Computed values

Ba2Co(OH)6 (P2_1/c, no. 14) | r²SCAN+U | S_vib at 50 K: 27 J/(mol K) | S_vib at 100 K: 84 J/(mol K) | S_vib at 200 K: 194 J/(mol K) | S_vib at 298 K: 282 J/(mol K) | S_vib at 600 K: 472 J/(mol K) | S_vib at 1000 K: 630 J/(mol K)
Ti4CP2 (Pbam, no. 55) | DFT-r2SCAN | distance to the convex hull: 56 meV/atom | cohesive energy: 5.88 eV atom⁻¹ | density of states at the Fermi level: 0.71 per eV per atom | bare electronic specific heat coefficient γ: 11.76 mJ/(mol K²) | D_calc: 4.40 g/cm3
amorphous Si0.27Al0.21Te0.52O1.895 | r²SCAN+rVV10 (remark: a learned potential made the glass) | phonon entropy at 300 K: 2.36 k_B per atom | phonon zero-point energy: 79.1 meV/atom
Au2PtIn (P4/mmm) | DFT-r2SCAN | distance to the convex hull: 86 meV/atom | cohesive energy: 3.96 eV atom⁻¹ | density of states at the Fermi level: 0.49 per eV per atom | bare electronic specific heat coefficient γ: 4.64 mJ/(mol K²) | D_calc: 16.7 g/cm3 | formation energy per atom including spin-orbit coupling: -0.217 eV atom⁻¹
Sr3Al5P (Pmmn, no. 59) | PET-MAD, harmonic, on a structure that the potential relaxed and DFT didn't | edge ratio ν_high/ν_low of the lowest-lying vibrational band gap predicted by an ML potential (1 for a gapless spectrum): 1.13 | zero-point energy from a machine-learned potential: 34.4 meV/atom | vibrational contribution to the entropy at T = 298 K (ML potential): 287.1 J/(mol K)
HfPd14Cu (P4/mmm, no. 123) | DFT-r2SCAN | distance to the convex hull: 20 meV/atom | cohesive energy: 4.48 eV atom⁻¹ | density of states at the Fermi level: 1.03 per eV per atom | bare electronic specific heat coefficient γ: 38.7 mJ/(mol K²) | D_calc: 11.99 g/cm3 | formation energy per atom including spin-orbit coupling: -0.250 eV atom⁻¹
FeN (iron mononitride) (I4/mmm, no. 139) | PBEsol+DMFT | electronic specific-heat coefficient γ: 70.42 mJ/(mol K²)
ZrWMoN2 (Cc) | PBEsol+DMFT | electronic specific-heat coefficient γ: 4.630 mJ/(mol K²)
Cu11Sb3 co-doped with Au (11 of 22 Cu sites) and Zn (3 of 6 Sb sites) | DFT-r2SCAN | volume change vs. the unreacted elements: -4.50 % | formation energy: -0.0187 eV/atom | E(compound) − E(competing phases): 0.068 eV/atom
Cr2Al (I4/mmm) | DFT-r2SCAN | Cv (T = 50 K): 5.4 J/(mol K) | Cv (T = 100 K): 28.5 J/(mol K) | Cv (T = 200 K): 56.1 J/(mol K) | Cv (T = 298 K): 65.4 J/(mol K) | Cv (T = 600 K): 72.3 J/(mol K) | Cv (T = 1000 K): 73.8 J/(mol K)
wurtzite ZnSe (P63mc) | DFT-PBEsol | frequency of the lowest Γ-point optical mode (negative values denote imaginary frequencies): 50.97 1/cm | mean linear expansion coefficient α at 300 K: 7.078 ×10⁻⁶ K⁻¹ | α⊥c(300 K): 7.361 ×10⁻⁶ K⁻¹ | CTE ∥ c at 300 K: 6.512 ×10⁻⁶ K⁻¹ | mode-averaged Grüneisen parameter at T = 300 K: 0.788 | isobaric heat capacity at 300 K: 47.54 J/(mol K); vs lab value: ZnSe (F-43m): linear thermal expansion coefficient 7.7 10⁻⁶/K, heat capacity 50 J/(mol K) (298 K, experimental value from handbooks); ZnSe (zincblende, F-43m): linear thermal expansion coefficient 7.6 10⁻⁶/K, linear thermal expansion coefficient 7.7 10⁻⁶/K (300 K), Grüneisen parameter 0 (low-temperature limit, from thermal expansion)
K2TiRuO6 (Amm2, no. 38) | PBEsol+DMFT | electronic specific-heat coefficient γ: 6.58 mJ/(mol K²)
Rb2CaMnF6 (Fm-3m, no. 225) | r²SCAN+U | S_vib at 50 K: 42 J/(mol K) | S_vib at 100 K: 121 J/(mol K) | S_vib at 200 K: 245 J/(mol K) | S_vib at 298 K: 331 J/(mol K) | S_vib at 600 K: 497 J/(mol K) | S_vib at 1000 K: 622 J/(mol K)
InHf3F15 (R-3c, no. 167) | DFT-r2SCAN | Cv (T = 50 K): 65 J/(mol K) | Cv (T = 100 K): 179 J/(mol K) | Cv (T = 200 K): 327 J/(mol K) | Cv (T = 298 K): 393 J/(mol K) | Cv (T = 600 K): 450 J/(mol K) | Cv (T = 1000 K): 466 J/(mol K)
MoAs2 (C2/m), at 5 GPa | PET-OMAD-S (machine-learned potential) | frequency of the lowest Γ-point optical mode (negative values denote imaginary frequencies): 145.6 1/cm | mean linear expansion coefficient α at 300 K: 7.245 ×10⁻⁶ K⁻¹ | mode-averaged Grüneisen parameter at T = 300 K: 1.508 | isobaric heat capacity at 300 K: 69.60 J/(mol K) | entropy at 298.15 K: 84.42 J/(mol K)
In2SbAs (P-4m2, no. 115) | DFT-PBEsol | frequency of the lowest Γ-point optical mode (negative values denote imaginary frequencies): 34.69 1/cm | mean linear expansion coefficient α at 300 K: 5.300 ×10⁻⁶ K⁻¹ | mode-averaged Grüneisen parameter at T = 300 K: 0.604 | isobaric heat capacity at 300 K: 96.32 J/(mol K) | entropy at 298.15 K: 167.92 J/(mol K)
Y4MgFe (C2/m, no. 12) | DFT-r2SCAN | distance to the convex hull: 97 meV/atom | cohesive energy: 3.75 eV atom⁻¹ | density of states at the Fermi level: 0.96 per eV per atom | bare electronic specific heat coefficient γ: 13.62 mJ/(mol K²) | D_calc: 4.29 g/cm3
Ta6V7 (R-3m, no. 166) | r²SCAN, harmonic, at constant volume | lattice specific heat at 298 K in the harmonic approximation (r2SCAN): 302 J/(mol K)
Ba2Si3O8 (dibarium trisilicate) (P2_1/c, no. 14) | DFT-r2SCAN | S_vib at 50 K: 27 J/(mol K) | S_vib at 100 K: 81 J/(mol K) | S_vib at 200 K: 178 J/(mol K) | S_vib at 298 K: 257 J/(mol K) | S_vib at 600 K: 436 J/(mol K) | S_vib at 1000 K: 586 J/(mol K); vs lab value: standard entropy 61.7 cal/(mol K) (298 K)
NdRuAsO (P4/nmm) | PBEsol+DMFT | electronic specific-heat coefficient γ: 2.732 mJ/(mol K²)
UNi2P2 (I4/mmm, no. 139) | DFT-r2SCAN | distance to the convex hull: 60 meV/atom | cohesive energy: 5.20 eV atom⁻¹ | density of states at the Fermi level: 0.48 per eV per atom | bare electronic specific heat coefficient γ: 5.65 mJ/(mol K²) | D_calc: 9.66 g/cm3 | formation energy per atom including spin-orbit coupling: -0.894 eV atom⁻¹
Hf2Zr3Sb3 (P6_3/mcm, no. 193) | DFT-r2SCAN | distance to the convex hull: 41 meV/atom | cohesive energy: 5.35 eV atom⁻¹ | density of states at the Fermi level: 0.68 per eV per atom | bare electronic specific heat coefficient γ: 12.80 mJ/(mol K²) | D_calc: 9.30 g/cm3 | formation energy per atom including spin-orbit coupling: -0.675 eV atom⁻¹
RuPtNi2Al2 (P4mm, no. 99) | PBEsol+DMFT | electronic specific-heat coefficient γ: 12.024 mJ/(mol K²)
LaGa2 (P6/mmm, no. 191) | r²SCAN, harmonic | ratio of upper to lower edge energy of the lowest-energy phonon gap with the r2SCAN meta-GGA (taken as 1 if gapless): 1 | vibrational zero-point energy at the r²SCAN level: 23.8 meV/atom | phonon entropy at 298 K calculated with r2SCAN: 120.0 J/(mol K)